| Compound | Symmetry | Case | lab value | Theory | Result |
|---|---|---|---|---|---|
| AlBN₂ | #160 | - | - | HSE06@PBE | calculated E_g^dir 5.365 eV |
| YSc2In3S6 | C2/m | on the lattice of YSc2In3Se6 | - | B1WC | calculated E_g^dir 1.971 eV |
| LiZn₂ScSe₄ | #121 | at 1 GPa | - | HSE06 | calculated E_g^dir 3.288 eV |
| Na₂AlGaS₄ | #82 | - | - | DD-RSH-CAM | calculated E_g^dir 5.225 eV |
| Na₂PbHgCl₆ | #146 | - | - | LDA | calculated E_g^dir 2.554 eV |
| (0 0 1)-oriented wolframite-type GaTaO₄ surface | #13 | 12.4 Å film | - | r2SCAN | calculated E_g^dir 3.502 eV |
| C40 CrSi₂ | #180 | +2% uniaxial strain along [11-20] | unstrained CrSi2 (P6222): smallest direct gap = 0.67 eV (optical absorption) | HSE06 | calculated E_g^dir 1.589 eV; strain energy E_s 5.649 meV atom⁻¹; uniaxial stress σ (positive in tension) 7.964 GPa |
| Mg4Mo3WN8 | Imm2 | - | - | GW (G0W0@r2SCAN) | calculated E_g^dir 2.226 eV |
| BeGeN₂ | #33 | - | BeGeN2 (Pmc21): band gap = 4.9 eV (powder, diffuse reflectance) | HISS | calculated E_g^dir 6.040 eV |
| ScInGa₂N₄ | #166 | +2.4% biaxial strain in the (0001) plane | - | SCAN+rVV10 | calculated E_g^dir 1.900 eV |
| RbCd₂BO₃Br₂ | #155 | - | - | PBEsol0 | calculated E_g^dir 5.312 eV |
| LiZrIrSi | #216 | - | - | HSE06 | calculated E_g^dir 2.805 eV; orientationally averaged effective hole mass (harmonic average) 0.607 mₑ; arithmetic mean of the Voigt and Reuss shear moduli 86.60 GPa; Hill Young's modulus E_H 223.2 GPa; C11 259.1 GPa; C12 134.6 GPa |
| Al₂B₆N₅P₃ | #156 | -1.5% biaxial strain in the (0001) plane | - | HSE06 | calculated E_g^dir 1.860 eV |
| In₃Al₂AsSb₄ | #160 | at 0.5 GPa | - | HSE12 | calculated E_g^dir 0.568 eV |
| Ag₂CdSiSSe₃ | #8 | - | - | HSE06 | calculated E_g^dir 1.598 eV |
| K3Ag3SbAs | R3m | at 4.5 GPa | - | evGW0@PBEsol | calculated E_g^dir 1.358 eV; median optical excitation energy 3.364 eV |